DFT results

| Formula | Space group | System | Method | Remark | Calculated band gap E_g [eV] | experimental value |
|---|---|---|---|---|---|---|
| RbNb3O8 | P21/m | - | DD-r2SCANH with spin-orbit coupling | - | 6.22 | - |
| Ag2CdSiSeTe3 | Cm | Cm-type order, 50% pairs of dissimilar atoms | PBE0-1/3 | - | 2.29 | - |
| Na2ZnGe2S6 | Cc | on the r2SCAN structure | mBJ | - | 3.36 | band gap = 3.25 eV |
| InAl2N3 | P3m1 | +2% uniaxial strain along [0001], other dimensions held | HSE06 | - | 2.12 | - |
| CrAlSe3 | Cmc21 | - | r2SCAN+rVV10 | doubtful | 0.84 | - |
| TiTa3B4 | Pmm2 | - | r2SCAN | - | 0.00 | - |
| TaNb2Mo3 | Amm2 | (010) surface, 4.8 Å film | r2SCAN | - | 0.00 | - |
| SrPb2Se3 | Immm | - | HSE06 | - | 1.79 | - |
| VO2(B) | C2/m | - | HSE06 | - | 0.72 | band gap = 0.6 eV (give or take 0.1, in a phase that strain holds, at an unstated temperature, by infrared spectroscopy and ellipsometry, on a twinned crystal) |
| Zn2STe | R3m | - | HSE06 | - | 1.27 | ZnS0.5Te0.5 (alloy): band gap = 2.36 eV |
| LaMnSbO6 | P312 | - | HSE06 | - | 4.09 | - |
| C12H16N2O4 | P21/c | - | HSE06 | - | 4.37 | - |
| LiHgCl3 | C2/m | - | mTASK | - | 3.80 | - |
| Ni2PdF6 | P42/mnm | - | HSE06 | - | 3.89 | - |
| PbSi5 | C2/m | +2.4% equibiaxial strain in (001), other strain components zero | B3PW91 | - | 1.02 | - |
| Pb4Sn2Se5Te | P3m1 | +3.6% shear, axes [1-100] and [11-20] | LDA | - | 0.00 | - |